| crystal | space group | measured | method | bulk modulus [GPa] |
|---|---|---|---|---|
| ZrCo2B2 | I4/mmm | - | DFT-r2SCAN | 244 |
| K3Au3Sb2 | No. 166 | - | r²SCAN+rVV10 | 25 |
| PdInTe4 | C2/m | - | r²SCAN+rVV10 | 53 |
| Fe4PtAl5 | No. 123 | - | MACE-MPA-0 (machine-learned potential) | 154 |
| Fe2Sc4O9 | No. 165 | - | r²SCAN+U | 196 |
| CsKTl2Pb2 | No. 99 | - | DFT (LDA) | 17 |
| LaZnO | No. 166 | - | DFT-r2SCAN | 73 |
| Cd4SSe2Te | I-42m | - | DFT-PBEsol | 52 |
| C16H4N2S2F6 | P-1 | - | r²SCAN+rVV10 | 16 |
| La3Ag2Al9 | No. 71 | - | DFT-r2SCAN | 77 |
| La4Mg3Ni2 | P2/m | - | DFT-r2SCAN | 37 |
| Ca7Sb3N2 | No. 139 | - | r²SCAN+rVV10 | 57 |
| orthorhombic Cr3C2 | - | bulk modulus = 319 GPa (polycrystal, ultrasonic interferometry) | SCAN | 244 |
| Sc4GeS2 | Cmcm | - | DFT-r2SCAN | 95 |
| Nb3O5 | No. 9 | - | DFT-r2SCAN | 166 |
| Ba2Mg2CuP3 | No. 194 | - | DFT-r2SCAN | 58 |
| RhV2Se4 | No. 12 | - | DFT-r2SCAN | 79 |
| BaMn2Fe4O11 | Cc | - | r²SCAN+U | 167 |
| Fr2MgF4 | No. 139 | - | DFT-r2SCAN | 33 |
| Ca2PbO4 | No. 55 | - | DFT-r2SCAN | 118 |
| RbC6HO4Cl2·2H2O | P21/c | - | r²SCAN+rVV10 | 22 |
| Na2AlH5 | No. 123 | - | N12 | 25 |
| Cs2TlGeTe4 | No. 5 | - | DFT-r2SCAN | 13 |
| Cr3FeCo4 | No. 139 | - | PET-OMat-S (machine-learned potential) | 151 |